According to r2SCAN+rVV10, LaInBi2 (P4/mmm) has a maximum ρλ over the transport axes of 16.9 ×10⁻¹⁶ Ω m².
According to r2SCAN+rVV10, TlRhUSe3 (Cmcm) has a magnetization M of 0.00 Bohr magnetons per atom.
At the r²SCAN level, Ti4Cr2Zn3C3 (C2/c) shows a cell volume per atom of 12.7 A^3/atom.
At the r²SCAN level, BaIn2Sn3 (P6/mmm) shows a number of electrons in occupied 5p states per Ba atom of 6.0, a DOS-weighted average of E − EF over occupied Ba 5p states of -14.65 eV, a number of electrons in occupied 5s states per In atom of 1.5, a DOS-weighted average of E − EF over occupied In 5s states of -4.75 eV, a number of electrons in occupied 5p states per In atom of 1.9 and a DOS-weighted average of E − EF over occupied In 5p states of -3.56 eV.
At the r2SCAN+rVV10 level, InPO4(011) (Cmcm) with a MgSe(100) (Fm-3m) overlayer shows a work of separation W_sep of 1.17 J m-2, a d_min (film–substrate) of 1.93 angstrom and an interface dipole potential of -1.21 eV.
At the r2SCAN+rVV10 level, C12H36AgBiI12N4 (P-1) shows a stiffness matrix element C11 of 23.8 GPa, a stiffness matrix element C12 of 8.5 GPa, a stiffness matrix element C13 of 6.9 GPa, a stiffness matrix element C22 of 20.9 GPa, a stiffness matrix element C23 of 13.5 GPa and a stiffness matrix element C33 of 21.2 GPa.
According to r²SCAN, Mg2Ge2As3P (C2) has an E_form of -0.37 eV per atom.
At the GGA-PBEsol level, Pt6SnPb (Fm-3m) ((1,1) superlattice) shows an E_form of -0.24 eV per atom.
According to HSE06 + spin-orbit coupling, hole transport in Ag2TiF6 (P-31m) (remark: The holes are so heavy that they may hop rather than move in bands, which the calculation assumes) has a largest ratio of power factor to scattering time at 300 K of 17 ×10¹⁰ W/(m K² s), a largest ratio of power factor to scattering time at 600 K of 15 ×10¹⁰ W/(m K² s) and a largest ratio of power factor to scattering time at 900 K of 12 ×10¹⁰ W/(m K² s).
According to r2SCAN+rVV10, Rb2NaZn2H5C4O14 (P2_1/c) has a cell volume per atom of 10.8 A^3/atom. Experimentally, it has a volume of 11.19 Å³/atom (diffraction).
According to r2SCAN+SOC, CVMo (P2/m) has a mean density of states in a window of roughly ±0.4 eV centred on EF of 0.497 states/eV per atom and a mixing energy relative to CV2 and CMo2 in the P-3m1 structure of -23.79 meV atom⁻¹.
According to r²SCAN, the (01-1) face of Cu2InAlSe3S (P1) (Cu-terminated, with S beneath, from the bulk band edges) has a surface ionization potential of 5.18 eV.
According to r²SCAN, Zr2Ta3Fe (R-3m) has a maximum ρλ over the transport axes of 24.9 ×10⁻¹⁶ Ω m².
At the r2SCAN+rVV10 shifted to the HSE06 gap level, Cu2C4N2H4SI2 (P-1) shows a theoretical blueshift of the absorption onset from the bandgap of 0.11 eV, a photon energy at which the direct absorption coefficient reaches 10 μm⁻¹ of 2.28 eV, an absorption coefficient at 589 nm from direct transitions of 1.2 per μm and an ideal solar cell efficiency for a 0.5 μm thick absorber with direct absorption only of 20.2 %.
According to r2SCAN+rVV10 with HSE06 band edges, NaF(100) (Fm-3m) with an Ag2BaGeS4(001) (I-42m) overlayer has a valence band offset ΔEv (positive if lower in NaF) of 3.28 eV and a conduction band offset ΔEc (positive if lower in NaF) of -3.93 eV.
At the r²SCAN level, DyNiAl (P-62m) shows a Dy 5d partial density of states at the Fermi level per eV per Dy atom of 0.85, a Ni 3d partial density of states at the Fermi level per eV per Ni atom of 0.50 and an Al 3p partial density of states at the Fermi level per eV per Al atom of 0.70.
According to r²SCAN, RuRh4In5 (P4/mmm) has an average Bader charge of Ru of -0.63 e, an average Bader charge of Rh of -0.68 e and an average Bader charge of In of 0.67 e.
According to r2SCAN+rVV10, Nb2SiS10 (P21212) has a stiffness matrix element C44 of 4.7 GPa, a stiffness matrix element C55 of 16.5 GPa and a stiffness matrix element C66 of 9.4 GPa.
According to HSE, Tb2Te4O11 (C2/c) has an ε_inf of 4.19, a refr. index of 2.05, a birefringence of 0.270, an optical reflectivity at photon energies below Eg of 0.118 and an electronic dipole polarizability of 30.6 Å³ per formula unit.
At the r2SCAN+rVV10 level, LiTlPu2Te4 (Cm) shows a mean Li Bader volume of 3.7 Å^3, a mean Tl Bader volume of 32.5 Å^3, a mean Pu Bader volume of 23.5 Å^3 and a mean Te Bader volume of 45.3 Å^3.
At the r²SCAN level, W4Mo4Cr (Fmmm) shows a density of electronic states at εF of 0.47 per eV per atom.
According to r²SCAN, UIrGe (Pnma) has a U 6d partial density of states at the Fermi level per eV per U atom of 0.22, a U 5f partial density of states at the Fermi level per eV per U atom of 0.81, an Ir 5d partial density of states at the Fermi level per eV per Ir atom of 0.20, a Ge 4s partial density of states at the Fermi level per eV per Ge atom of 0.012 and a Ge 4p partial density of states at the Fermi level per eV per Ge atom of 0.17.
According to r²SCAN, GaAl4Sb2As3 (R3m) has a crystallographic density Dx of 4.222 g cm⁻³, a mean NN distance of 2.509 angstrom, a length of lattice vector a of 4.156 angstrom, a c-axis length of 50.95 angstrom and an average distance from the Sb site to its 4 nearest neighbors of 2.613 angstrom.
According to r²SCAN, Sn3SbF9 (Pbcm) has a specific heat at constant volume at 298 K of 0.449 J/g·K.
According to r²SCAN, Li6O(AsO4)Br (F-43m) has a number of electrons in occupied 4p states per Br atom of 5.7 and a band center ε_4p − E_VBM of occupied Br states of -1.14 eV.
At the OFR2 level, InGa2N2As (P3m1) (at 10 gigapascals) shows a mean density of states in a window of roughly ±0.2 eV centred on EF of 0.080 states/eV per atom.
According to r²SCAN, KLiYF5 (P2_1/c) has a minimum Li–F interatomic distance of 1.81 angstrom, a minimum Y–F interatomic distance of 2.20 angstrom and a minimum K–F interatomic distance of 2.60 angstrom.
According to HSE, the (100) surface of MgC2 (P42/mnm) (3.9 Å film) has a surface electron affinity χ of 2.93 eV.
At the r²SCAN level, Mg2NiPd9 (P4/mmm) shows a saturation magnetic polarisation Js of 0.15 T.
According to rev-vdW-DF2, BiS2 (C2/m) has an E_form of -0.42 eV per atom.
According to MACE-MPA-0 (machine-learned potential), CaCuSi2 (P63/mmc) has a B0 of 72 GPa.
At the r2SCAN+rVV10 level, the (010) face of CsLuCdTe3 (Cmcm) (remark: may be polar) shows a surface formation energy of 0.63 J m-2.